Calculated properties

We ran r²SCAN on In31TaS32 (space group Cm, #8) and found that its bulk elastic modulus is 29 GPa.
When Na2TiTeO6 (space group R3, #146) (-0.8% biaxial strain in the (0001) plane) is calculated with r²SCAN, the wavenumber of the lowest-lying optical phonon at the Brillouin zone centre (negative if imaginary) is 163.8 cm-1.
We ran r²SCAN on Mg4Nb2O9 (space group P-3c1, #165) and found that its rms displacement of O along one axis at 0 K is 5.3 pm, its rms displacement of O along one axis at 300 K is 7.3 pm, its rms displacement of Mg along one axis at 0 K is 5.0 pm, its rms displacement of Mg along one axis at 300 K is 7.4 pm, its rms displacement of Nb along one axis at 0 K is 3.2 pm and its rms displacement of Nb along one axis at 300 K is 6.0 pm.
When Lu2IClBr4 (space group P1, #1) is calculated with rVV10, the wavenumber of the lowest-lying optical phonon at the Brillouin zone centre (negative if imaginary) is 40.56 cm-1.
When ZrP2 (space group Pnma, #62) is calculated with r²SCAN, the intraband plasma frequency Ω_p is 2.3 eV, the Fermi velocity v_F (rms) is 0.53 ×10⁶ m/s, the N(E_F) for both spins is 0.12 per eV per atom, the electron–phonon transport coupling constant λ_tr is 0.18, the median phonon energy weighted by α_tr²F(ω)/ω is 30 meV and the ħω_ph at 50% of cumulative ρ(77 K) is 18 meV.
We ran HSE on C3H5N2O4PZn (space group P21/c, #14) and found that its computed bandgap is 5.96 eV.
When a native N interstitial (N_i) in Mg2VN3 (space group Cmc21, #36) (in the growth that favours it most) is calculated with r²SCAN with HSE06 band edges, the defect formation energy of the +1 charge state for E_F at the valence band edge is 2.57 eV, the defect formation energy of the 0 charge state for E_F at the valence band edge is 3.38 eV and the defect formation energy of the -1 charge state for E_F at the valence band edge is 5.81 eV.
We ran r²SCAN+rVV10 on C7H6ClNO4S (space group P-1, #2) and found that its C45 is -0.3 GPa, its C46 is -1.5 GPa and its C56 is -4.6 GPa.
When K2PdP2 (space group Cmcm, #63) is calculated with r²SCAN+rVV10 (remark: without LO-TO splitting), the maximum zone-center phonon frequency (no LO-TO splitting) is 503 cm-1.
We ran GGA-PBEsol on Mg2Zn3S2Se3 (space group Imm2, #44) and found that its formation energy from the elements is -0.94 eV per atom.
We ran r²SCAN on V5Mo6Mn (space group Immm, #71) and found that its formation energy from the elements is -0.08 eV per atom.
We ran r²SCAN+rVV10 on C8H6Cl2O2 (space group P-1, #2) and found that its band-gap shift per unit pressure is -101 meV/GPa, its computed dE_g/d ln V is 1.30 eV, its computed logarithmic volume derivative of the minimum direct bandgap is 1.00 eV and its hydrostatic bulk modulus is 12.9 GPa.
When hexagonal K2GeF6 (space group P63mc, #186) is calculated with r²SCAN, the maximum phonon wavenumber is 641 cm-1, the highest Γ-point LO phonon wavenumber is 641 cm-1, the mean vibrational frequency is 269 cm-1, the T_D derived from the average phonon frequency is 516 K, the largest frequency gap in the phonon band structure is 98 cm-1 and the zero-point energy (ZPE) is 50.0 meV per atom.
When SrCaCuSi3 (space group Fmmm, #69) is calculated with r²SCAN, the unscreened Drude plasma energy is 1.82 eV, the lowest unscreened intraband plasma energy over electric-field directions is 1.41 eV, the lowest plasmon frequency is 13.54 eV, the solar energy absorption of an opaque layer is 59 %, the T_lum (film thickness 10 nm) is 31 % and the spectral extent of optical hyperbolicity is 0.00 eV.
When the (100) surface of La4InTe3 (space group I4/mmm) (12.8 Å film) is calculated with BLYP, the computed bandgap is 0.00 eV.
When Ag2F3 (space group R-3c, #167) is calculated with HSE, the magnitude of the largest Ag magnetic moment within atomic spheres is 0.32 Bohr magnetons and the magnitude of the largest F magnetic moment within atomic spheres is 0.13 Bohr magnetons.
When a crystalline NbTiC2 gate electrode on a-HfSiO4, with 4.5 interfacial O atoms per nm² is calculated with r²SCAN (remark: a learned potential made the glass), the metal work function after separation from the dielectric is 4.842 eV.
We ran AM05 on cubic BAs and found that its average high-frequency dielectric constant is 9.796, its mean long-wavelength refractive index is 3.130 and its birefringence Δn (n_e − n_o) is 0.000. Measurements on it find a refractive index of 3.04 (at 908 nm, Fabry-Perot interference).
When substitutional O on the P site (O_P) in BeZnSi2P4 (space group I-4, #82) (in the growth that favours it most) is calculated with r²SCAN with HSE06 band edges, the defect formation energy E^f for a mid-gap Fermi level is 2.70 eV.
We ran r²SCAN on Hg4S2SeTe (space group Cm, #8) and found that its density of states within about 0.2 eV of the Fermi energy is 0.054 states/eV per atom.
We ran r²SCAN+rVV10 on BaSi2As2 (space group P42mc, #105) (at 600 K) and found that its upper cut-off frequency enclosing 50% of the integrated spectral thermal conductivity κ(ω) for 100 nm grains is 42 cm-1 and its upper cut-off frequency enclosing 90% of the integrated spectral thermal conductivity κ(ω) for 100 nm grains is 164 cm-1.
When Y2AuH4 (space group I4/mmm, #139) is calculated with r²SCAN, the formation energy from the elements is -0.61 eV per atom.
We ran r²SCAN on LiH3F4 (space group R-3c) and found that its VB1–VB2 splitting is 0.14 eV.
When Ba2SrRuO6 (space group I4/m) is calculated with HSE, the largest local spin magnetic moment μ_spin is 1.407 Bohr magnetons.
When tungsten trioxide (001) with a Sb2Te(0001) overlayer is calculated with r²SCAN+rVV10, the closest atomic contact across the interface is 2.72 Å and the interfacial dipole is -2.09 eV.
We ran r²SCAN on a neutral vacant Sm site (Va_Sm) in Sm3IrIn5 (space group P-62m, #189) (remark: 4f moments left out) and found that its vacancy-induced change in total magnetic moment is 0.00 Bohr magnetons.
When B2NP (space group R3m, #160) (+1.5% biaxial strain in the (0001) plane, other dimensions held) is calculated with r²SCAN, the wavenumber of the lowest-lying optical phonon at the Brillouin zone centre (negative if imaginary) is 199.9 cm-1.
We ran GGA-PBEsol on ordered GaP0.6Sb0.4 (space group I-4m2, #119) and found that its bulk elastic modulus is 69 GPa.
We ran DFT-LDA on ordered GaAs0.25Sb0.75 (space group R3m, #160) (remark: doubtful: it includes the strain energy of another functional's geometry) and found that its formation energy from the elements is -0.14 eV per atom.
When Fe6GaSi (space group P4/mmm, #123) is calculated with r²SCAN, the on-site magnetic moment m_Ga is -0.09 Bohr magnetons and the on-site magnetic moment m_Si is -0.09 Bohr magnetons.
We ran r²SCAN+U on CoNb2O6 (space group P42/mnm, #136) and found that its energy above the convex hull is 24 meV per atom and its mass density is 5.48 g/cm3. Experimentally, CoNb2O6 (Pbcn) has a density of 5.56 g/cm³.
We ran r²SCAN+D3(BJ) on V2TiReS8 (space group Pmm2, #25) (Pmm2 order with 0% unlike pairs) and found that its lattice parameter a is 3.174 Å, its b lattice parameter is 12.09 Å, its unit-cell edge length c is 5.554 Å, its mass density is 4.617 g/cm3 and its mean nearest-neighbor separation is 2.365 Å.